1. Sr<sub>4</sub>Ag<sub>2</sub>Mn<sub>3</sub>O<sub>8</sub>Se<sub>2</sub> [I4/mmm]: r2SCAN Mn–O nearest-neighbor distance 1.88 Å, Sr–O nearest-neighbor distance 2.53 Å, closest Ag–Ag contact distance 2.76 Å, Ag–Se nearest-neighbor distance 2.77 Å
2. CrO<sub>2</sub> [Pbcn]: r2SCAN+U B<sub>0</sub> 231 GPa [expt.: CrO2 (P42/mnm): bulk modulus = 235 GPa (powder, high-pressure X-ray diffraction)]
3. Ba<sub>2</sub>Au<sub>4</sub>In<sub>2</sub>Ga [I4/mmm]: r2SCAN electric field gradient V<sub>zz</sub> at Ba 0.83 ×10²¹ V/m², Ba-site field-gradient asymmetry parameter 0.00, absolute value of eQV_zz/h at the barium nucleus 4.73 MHz, highest Ba NQR frequency 2.36 MHz, electric field gradient V<sub>zz</sub> at In 1.81 ×10²¹ V/m², In-site field-gradient asymmetry parameter 0.00
4. NbCo<sub>2</sub>Cu [P4/mmm]: r2SCAN (remark: without LO-TO splitting) ω<sub>max</sub>(Γ) 266 cm-1
5. Mn2HfSe6 [C2/m]: r2SCAN+rVV10 magnetic moment per atom 0.00 μB per atom
6. monoclinic VScLa2S6 [P21/c]: r2SCAN modulus of rigidity (G) 34.7 GPa, Young's modulus of elasticity 91.1 GPa, Poisson coefficient 0.31, density ρ 4.30 g/cc, bulk modulus (K) 81.0 GPa, universal elastic anisotropy (A<sub>U</sub>) 0.59
7. 2H-TaS<sub>2</sub>, gadolinium on the tantalum site, 25% Gd: rVV10 average DOS within approximately ±0.4 eV of the Fermi level 0.735 states/eV per atom, electron spin polarization in an energy window around E<sub>F</sub> 10.68 %, total magnetization of the cell 5.99 μ_B, max. atomic spin moment m<sub>s</sub> 6.862 μ_B
8. K<sub>2</sub>Mo<sub>3</sub>O<sub>10</sub> [C2/c]: r2SCAN+rVV10 formation energy from the elements -2.22 eV atom⁻¹
9. Fe<sub>6</sub>ZnSi [P4/mmm]: PBEsol (remark: doubtful: it relaxed to a cell whose proportions differ from the given one's by over 8%; without LO-TO splitting) ω<sub>max</sub>(Γ) 362 cm-1
10. CsNp<sub>2</sub>O<sub>7</sub> [Pm]: r2SCAN+U avg. Bader vol. (Cs) 33.7 Å³, avg. Bader vol. (Np) 14.5 Å³, avg. Bader vol. (O) 15.9 Å³
11. Ti<sub>2</sub>Se<sub>3</sub> [P2<sub>1</sub>/m]: r2SCAN single-crystal elastic constant C44 45.7 GPa, single-crystal elastic constant C55 39.4 GPa, single-crystal elastic constant C66 36.0 GPa, single-crystal elastic constant C15 0.7 GPa, single-crystal elastic constant C25 4.2 GPa, single-crystal elastic constant C35 10.5 GPa
12. Te-As-Sb glass (29 at.% As and 20 at.% Sb, balance Te): r2SCAN+rVV10 (remark: a learned potential made the glass) density ρ 5.59 g/cc
13. monoclinic UK2Br4Cl2 [C2/m]: r2SCAN+U shifted to the HSE06 gap direct absorption edge (α = 1 μm⁻¹) 3.22 eV, calculated onset energy in excess of the band gap E<sub>g</sub> 0.18 eV, direct absorption edge (α = 10 μm⁻¹) 4.45 eV, direct absorption coefficient at 589 nm 0.00 per μm, η<sub>max</sub> of an ideal 0.5 μm thick solar cell (direct transitions only) 0.6 %
14. MnAuSi2 [P4/mmm]: r2SCAN max. atomic moment 4.15 μ_B, magnetization 0.06 T, absolute spin polarisation at the Fermi level 3 %, energy of the lowest non-ferromagnetic order relative to the ferromagnetic state -18 meV per magnetic atom
15. TiRu3Al5 [Imm2], at 7.5 GPa: r2SCAN atomic volume 15.9 Å3/atom
16. chalcopyrite MgGeSb<sub>2</sub>, at 1.5 GPa: PBEsol+D3(BJ) softest optical mode frequency at q = 0 (negative if unstable) 23.65 cm-1
17. LaAlWO<sub>6</sub> [P312], holes: HSE06 + spin-orbit coupling maximum PF/τ at 300 K 15 ×10¹⁰ W/(m K² s), maximum PF/τ at 600 K 28 ×10¹⁰ W/(m K² s), maximum PF/τ at 900 K 34 ×10¹⁰ W/(m K² s)
18. LaY<sub>3</sub>Rh<sub>3</sub>PtSbTe<sub>3</sub> [R3m]: phonons at Γ and the response to a field (r2SCAN+rVV10) static dielectric constant used in AMSET 20.8, effective polar phonon energy 21 meV
19. Ga<sub>3</sub>AlSb<sub>3</sub>As [Pm]: HISS atomic volume 27.0 Å3/atom
20. Ag<sub>3</sub>VTe<sub>4</sub> [Pmn2<sub>1</sub>]: r2SCAN+rVV10 shifted to the HSE06 gap refractive index for 589 nm light polarised parallel to the a-axis 3.59, real part of the refractive index for E ∥ b at 589 nm 4.03, refractive index at 589 nm for light polarized along c 3.32
21. Ti<sub>2</sub>MoSi(011) surface [Ama2]: r2SCAN specific surface energy 2.09 J/m^2
22. CoNi<sub>6</sub>Rh [P4/mmm]: r2SCAN avg. Bader vol. (Co) 10.4 Å³, avg. Bader vol. (Ni) 10.6 Å³, avg. Bader vol. (Rh) 14.4 Å³
23. tetragonal Ni2SmSi2 [I4/mmm]: r2SCAN B<sub>0</sub> 142 GPa
24. La<sub>2</sub>AsS [P4/mmm]: r2SCAN+rVV10 La-5d N(E<sub>F</sub>) per eV per La atom 0.54, La-4f N(E<sub>F</sub>) per eV per La atom 0.10, As-4s N(E<sub>F</sub>) per eV per As atom 0.002, As-4p N(E<sub>F</sub>) per eV per As atom 0.084, S-3p N(E<sub>F</sub>) per eV per S atom 0.045
25. BaMgIrGa2 [P4/mmm], 193Ir Mössbauer spectrum: r2SCAN Ir Mössbauer isomer shift with respect to iridium metal 0.37 mm/s
26. Ni<sub>3</sub>Ge [P6<sub>3</sub>/mmc], -1.2% uniaxial strain along [1-100]: PBEsol softest optical mode frequency at q = 0 (negative if unstable) 55.35 cm-1
27. Cs<sub>2</sub>TlCl<sub>3</sub> [Immm], -1.5% biaxial strain in the (001) plane: HSE06 softest optical mode frequency at q = 0 (negative if unstable) -40.57 cm-1
28. PtCuIn<sub>4</sub> [P4/mmm]: r2SCAN (remark: metallic, and in good metals electrons carry most of the heat) ratio of bulk modulus to shear modulus 2.53, longitudinal wave velocity 3.76 km s⁻¹, shear sound velocity 1.91 km s⁻¹, Debye-averaged speed of sound 2.15 km s⁻¹, Debye temperature θ<sub>D</sub> 230 K, minimum phonon thermal conductivity 0.55 W m⁻¹ K⁻¹
29. rhombohedral BaNiF<sub>6</sub>(11-20)/hexagonal MoTe<sub>2</sub>(0001): r2SCAN+rVV10 work of separation 0.422 J/m^2, smallest cross-interface atomic separation 2.78 Å, interface dipole potential step ΔV 2.10 eV
30. rock-salt TbSe: r2SCAN unscreened Drude ħω_p 6.63 eV, energy of the lowest plasmon mode 2.77 eV, energy width of the transparent range above the plasmon 0.00 eV, −ε′/ε″ (633 nm) 3.1, solar absorptance at zero transmittance 27 %, daylight transmittance of a 10 nm film 79 %
31. GdCuOSe [P4/nmm]: WC max. atomic spin moment m<sub>s</sub> 6.871 μ_B
32. VFe<sub>15</sub>P<sub>64</sub> [C2]: r2SCAN (remark: the magnetic order is undecided) magnetic moment per atom 0.04 μB per atom